DFT results

Within r²SCAN, La3PtN in Pnma is found to have an unscreened Drude plasma energy of 2.33 eV, a minimum Drude plasma frequency over polarization directions of 2.05 eV, a lowest volume plasmon energy Ep of 11.66 eV, a plasmonic figure of merit −ε′/ε″ at 633 nm of 0.25, a fraction of incident sunlight absorbed by an opaque specimen of 48 % and a luminous transmittance of a 10 nm thick film of 43 %.
CsCu2Sb2 in C2/m (no spin) was studied in r²SCAN, where its bulk modulus K equals 31 GPa.
Within r²SCAN, Pd₃Te in No. 225 is found to have an ε″ (interband, 0.5 eV) of 66, an ε″ (interband, 0.75 eV) of 31, an ε″ (interband, 1 eV) of 19, an ε″ (interband, 1.25 eV) of 14, an ε″ (interband, 1.5 eV) of 13 and an ε″ (interband, 2 eV) of 19.
Ti₂NbRu₃ in No. 123 was studied in r²SCAN, where its reflectance at 450 nm equals 63 %, its reflectance at 550 nm equals 58 %, its reflectance at 633 nm equals 56 % and its reflectance at 650 nm equals 56 %.
Within r²SCAN, LuYGaSbO₇ in No. 91 is found to have a bulk modulus K of 192 GPa.
Within vdW-DF2, Pt5TiGe3 in Amm2 is found to have a N(E) within ~0.2 eV of EF of 0.471 states/eV per atom.
Within r2SCAN+rVV10, KCmSe₂ in No. 166 is found to have a cell volume per atom of 29.7 A^3/atom.
Within r2SCAN+rVV10, KCuTeSe₃ in No. 11 is found to have a plasma energy ħω_p of 0.99 eV, a √⟨v_F²⟩ of 2.30 ×10⁵ m/s, a ρ0 × λ of 151 ×10⁻¹⁶ Ω m², a smallest principal plasma frequency of 0.20 eV, a largest principal value of ωp of 1.57 eV and a ρλ product along the best axis of 61.0 ×10⁻¹⁶ Ω m².
the hexagonal C(0001)/cubic RbF(100) contact was studied in r2SCAN+rVV10 with HSE06 band edges (remark: this method failed a lab check: a barrier's change between two metals on one substrate), where its n-type SBH equals 4.57 eV and its p-type SBH equals 3.17 eV.
BiSc₃In₂N₆ in No. 156 was studied in rev-vdW-DF2, where its E_f equals -0.85 eV per atom.
Mo(SO₄)₂ in No. 2 was studied in r2SCAN+U+rVV10, where its elastic stiffness constant C11 equals 152 GPa, its elastic stiffness constant C12 equals 10.6 GPa, its elastic stiffness constant C13 equals 23.3 GPa, its elastic stiffness constant C22 equals 28.7 GPa, its elastic stiffness constant C23 equals 8.8 GPa and its elastic stiffness constant C33 equals 25.5 GPa.
HgSbAs in No. 156 was studied in r²SCAN, where its min. optical phonon freq. at Γ (imag. as negative) equals 47.23 1/cm.
Ag2TiTeO6 in R3 was studied in r2SCAN shifted to the HSE06 gap, where its theoretical energy difference ΔE (absorption onset minus band gap) equals 0.38 eV, its direct optical absorption onset E_onset at 10 μm⁻¹ equals 3.65 eV, its linear absorption coefficient (direct transitions, 589 nm) equals 0.00 per μm and its ideal solar cell efficiency for a 0.5 μm thick absorber with direct absorption only equals 8.1 %.
K₂CuUCl₈ in No. 10 was studied in r2SCAN+U, where its electron density-of-states effective mass equals 5.0 mₑ, its NC (300 K) equals 2.8e+20 cm^-3, its energy separation to the next conduction band of the same spin equals 0.24 eV, its energy offset to the CBM of the other spin channel equals 0.93 eV, its hole mass equals 5.5 mₑ and its hole DOS effective mass equals 4.6 mₑ.
Co₄NiPtGa₆ in No. 139 (P = 10 GPa) was studied in HSE06, where its cell volume per atom equals 11.6 A^3/atom.
Within r2SCAN+U+rVV10, Rb₂KCu₂Cl₇ in No. 139 is found to have a partial DOS of Cu 3d states at EF per eV and Cu atom of 0.38 and a partial DOS of Cl 3p states at EF per eV and Cl atom of 0.13.
Within r²SCAN, neutral Ga on the P site (site 2 of 2) in InGa₅P₂As₄ in No. 25 (24-atom simulation cell, with respect to the elemental phases) is found to have a formation energy E_f of 2.47 eV.
Sc₄Al₃Sn in No. 25 was studied in r²SCAN, where its unscreened Drude plasma energy equals 3.06 eV, its minimum Drude plasma frequency over polarization directions equals 2.48 eV, its lowest volume plasmon energy Ep equals 13.89 eV, its fraction of incident sunlight absorbed by an opaque specimen equals 48 %, its luminous transmittance of a 10 nm thick film equals 32 % and its hyperbolic spectral bandwidth Δ(ħω) equals 0.00 eV.
Within r²SCAN, Al2CO in I-42d is found to have an elastic stiffness constant C11 of 213 GPa, an elastic stiffness constant C12 of 151 GPa, an elastic stiffness constant C13 of 123 GPa, an elastic stiffness constant C33 of 282 GPa, an elastic stiffness constant C44 of 134 GPa and an elastic stiffness constant C66 of 149 GPa.
Within r2SCAN+rVV10, In₂GaSnSe₆ in No. 15 is found to have a partial DOS of In 5s states at EF per eV and In atom of 0.009, a partial DOS of In 5p states at EF per eV and In atom of 0.016, a partial DOS of Ga 4s states at EF per eV and Ga atom of 0.004, a partial DOS of Ga 4p states at EF per eV and Ga atom of 0.026, a partial DOS of Sn 5s states at EF per eV and Sn atom of 0.39 and a partial DOS of Sn 5p states at EF per eV and Sn atom of 0.023.
C₇H₅NS₅ in No. 2 was studied in r2SCAN+D3(BJ) (remark: doubtful: the cells may differ in a second way, such as a distortion that only some of them made, so their differences needn't come from the stated change), where its average electron effective mass equals 1.55 mₑ.
Sc₃Ni₈In in No. 160 was studied in r²SCAN, where its CIELAB lightness L* equals 80, its CIELAB a* equals 3, its b* value equals 3 and its CIELAB chroma C* equals 4.
a MgAlON(100) slab in No. 29 (top layer MgAlN, then O) was studied in r²SCAN, where its outward relaxation of surface Mg atoms relative to the slab center equals -0.12 Å, its outward relaxation of surface Al atoms relative to the slab center equals -0.32 Å and its outward relaxation of surface N atoms relative to the slab center equals -0.03 Å.
BaMn2As2 in I4/mmm (on the r2SCAN structure) was studied in r2SCAN with its own U and V, where its μ_spin(Mn) equals 4.39 μB. When it is measured, the ordered moment is 3.9 μB (ThCr2Si2 type, for Mn).
Within r2SCAN+rVV10, C₁₂H₁₀CdN₂O₄ in No. 98 is found to have a hole effective mass mh* in the (001) plane of 7.0 mₑ and a hole effective mass along [001] of 2.5 mₑ.
Within HSE06 with spin–orbit coupling, CuScTe2 in C2/m is found to have an intrinsic electrical conductivity in the most conductive direction divided by the relaxation time at 300 K of 0.00021 ×10¹⁸ per Ω m s, an intrinsic electrical conductivity in the most conductive direction divided by the relaxation time at 600 K of 0.061 ×10¹⁸ per Ω m s, an intrinsic electrical conductivity in the most conductive direction divided by the relaxation time at 900 K of 0.58 ×10¹⁸ per Ω m s, a second-highest principal conductivity over scattering time at 300 K without doping of 0.00019 ×10¹⁸ per Ω m s, a second-highest principal conductivity over scattering time at 600 K without doping of 0.056 ×10¹⁸ per Ω m s and a second-highest principal conductivity over scattering time at 900 K without doping of 0.50 ×10¹⁸ per Ω m s.
Within r²SCAN, ScCrAs2 in R-3m is found to have an EFG Vzz (Sc) of 0.71 ×10²¹ V/m², a quadrupole asymmetry parameter for scandium of 0.00, an abs(CQ) for Sc of 3.80 MHz, a Sc NQR frequency ν_NQR (highest line) of 0.814 MHz, an EFG Vzz (Cr) of 1.67 ×10²¹ V/m² and a quadrupole asymmetry parameter for chromium of 0.00.
Within r²SCAN, RaAl₂O₄ in No. 182 is found to have an EFG Vzz (Ra) of -25.0 ×10²¹ V/m², a quadrupole asymmetry parameter for radium of 0.00, an EFG Vzz (Al) of 0.69 ×10²¹ V/m², a quadrupole asymmetry parameter for aluminum of 0.00, an abs(CQ) for Al of 2.46 MHz and an Al NQR frequency ν_NQR (highest line) of 0.739 MHz.
Ca2MgScSe4 in P2/m was studied in r²SCAN, where its abs(CQ) for Sc equals 3.29 MHz and its Sc NQR frequency ν_NQR (highest line) equals 0.677 MHz.
ZrAu2 in P6/mmm was studied in r²SCAN, where its ε″ (interband, 0.5 eV) equals 22, its ε″ (interband, 0.75 eV) equals 29, its ε″ (interband, 1 eV) equals 36, its ε″ (interband, 1.25 eV) equals 44, its ε″ (interband, 1.5 eV) equals 26 and its ε″ (interband, 2 eV) equals 22.
Within r²SCAN, ScAl₃ in No. 194 is found to have an electron–phonon coupling constant λ of 0.40, a partial λ of the lowest three phonon branches relative to λ_tot of 34 %, a superconducting critical temperature Tc of 0.43 K, an anisotropic Tc of 0.71 K, a McMillan Tc of 0.51 K and a Tc^AD of 0.52 K.
Mn₄FeZnN₂ in No. 187 was studied in r²SCAN, where its partial DOS of Mn 3d states at EF per eV and Mn atom equals 0.43, its partial DOS of Fe 3d states at EF per eV and Fe atom equals 0.77, its partial DOS of Zn 3d states at EF per eV and Zn atom equals 0.009 and its partial DOS of N 2p states at EF per eV and N atom equals 0.12.